Calculated properties

Within GW (G₀W₀@r2SCAN), Bi₂Cs₃Br₉ (P3̄m1, #164) is found to have a computed minimum direct energy gap of 4.219 eV. Experimentally, it has an optical gap of 2.58 eV (layered vacancy-ordered triple perovskite, powder, 300 K, diffuse reflectance).
Within DFT-r2SCAN, Hf2Rh3Ir3 (Pmmm) is found to have a shear modulus of elasticity of 147 GPa, a Young's modulus of 373 GPa, a ν of 0.27, a density ρ of 17 g/cm³, an inverse volume compressibility of 269 GPa and an elastic anisotropy index Aᵁ of 0.54.